Formula  Space group  System  Theory  Remark  Result  experiment
Au6Si2Y  P4/mmm, #123  -  r2SCAN  -  elastic shear modulus 24.5 GPa; elastic modulus 69.1 GPa; Poisson's ratio ν 0.41; volumetric mass density 13.6 g/cm3; inverse volume compressibility 128 GPa; universal elastic anisotropy index 1.7  -
Na2NpGeO6  P42/m  -  r2SCAN  has imaginary modes  softest phonon mode frequency (negative if unstable) -39 cm⁻¹; upper limit of the phonon spectrum 909 cm⁻¹; frequency of the highest longitudinal optical (LO) mode at the Γ point 906 cm⁻¹  -
CuSeO3 (copper selenite)  P-1, #2  -  HSE06+D3(BJ)  not the ground state  maximum local spin moment 0.751 Bohr magnetons  CuSeO3 (P21/c): ordered moment = 0.73 μB (for Cu, the larger of two copper sites' moments, at 1.5 K, by neutron diffraction, on a powder and a single crystal)
BaPtAs  P213  -  r2SCAN+rVV10  -  average second-order on-site IFC of Ba atoms 64 N/m; average second-order on-site IFC of Pt atoms 130 N/m; average second-order on-site IFC of As atoms 156 N/m  -
Fe2RhRu3Sn2  P-4m2, #115  double counting: fixed, kelvin: 600  PBEsol+DMFT at 600 K with a fixed double counting  -  magnetic-ion character at the poorer band edge in DMFT, set to 0 if gapless or if a wide band determines the gap 0.00 %  -
TiPt2Al5  P2/m  -  MACE-MPA-0 (machine-learned potential)  -  enthalpy of formation -0.6 eV atom⁻¹  -
Cu4GeO4  C2/m  -  r2SCAN  the magnetic order is undecided  largest local moment 0.65 Bohr magnetons; magnetisation μ0M 0.12 T; Fermi-level spin polarization magnitude 14 %; energy advantage of parallel spin alignment over the best alternative arrangement 0.0 meV per magnetic atom  -
TlBiS2(10-14) (R-3m)/BaZrO3(100) (Pm-3m) junction  -  -  r2SCAN+rVV10  -  work per unit area to separate the interface into two free surfaces 1.26 J m⁻²; shortest interfacial contact distance 2.70 Å; interfacial dipole 0.19 eV  -
Ba3(BO3)P  P63/mmc  holes  HSE06 + spin-orbit coupling  -  S at carrier concentration 1e+18 cm⁻³ and T = 900 K 712 uV/K; S at carrier concentration 1e+19 cm⁻³ and T = 900 K 514 uV/K; S at carrier concentration 1e+20 cm⁻³ and T = 900 K 314 uV/K  -
ordered Ba0.75Sr2.25AlO4F  P422, #89  at 300 kelvin  r2SCAN  -  third-order anharmonic force in classically sampled thermal configurations as a percent of the harmonic force 15; percentage of the inverse lifetime of heat-carrying phonons due to four-phonon collisions 13; percentage contribution of tunneling to thermal conductivity 24  -
hexagonal diamond silicon  P6_3/mmc, #194  uniaxial [0001] strain of +1%, laterally clamped  HSE12  without LO-TO splitting  highest Γ-point phonon frequency 528 cm⁻¹  unstrained Si (4-layer polytype, P63/mmc): highest zone-centre phonon = 516 cm⁻¹ (powder, Raman at room temperature)
FRhS  P3m1, #156  -  r2SCAN+rVV10  -  energy of exfoliation 26.1 meV Å⁻²; exfoliation energy E_exf 81 meV atom⁻¹; work function difference ΔΦ between the two faces of the monolayer 1.33 eV; layer thickness between outermost atomic planes 2.35 Å  -
Ba3FeRhO6  R-3c  at 600 K  r2SCAN+U  -  median mean free path (MFP) of heat-conducting phonons 13 nm; thermal-conductivity-weighted median phonon group velocity 2.7 km/s; median lifetime of heat-carrying phonons 4.3 ps  -
CuInS2(110) (I-42d) on InGaP2(100) (P-4m2) [zincblende (110)]  -  -  r2SCAN+rVV10  not checked against measurements  valence band offset ΔEv (positive if lower in InGaP2) 0.28 eV; conduction band offset ΔEc (positive if lower in InGaP2) -0.75 eV  -
Ba2CaOSb2Sr  Immm, #71  free carriers (electrons)  HSE06 + spin-orbit coupling  -  S at carrier concentration 1e+18 cm⁻³ and T = 600 K -417 uV/K; S at carrier concentration 1e+19 cm⁻³ and T = 600 K -227 uV/K; S at carrier concentration 1e+20 cm⁻³ and T = 600 K -82 uV/K  -
Fe4PdZr  F-43m, #216  -  r2SCAN  -  Zr 4d partial density of states at the Fermi level per eV per Zr atom 0.87; Fe 3d partial density of states at the Fermi level per eV per Fe atom 0.79; Pd 4d partial density of states at the Fermi level per eV per Pd atom 0.45  -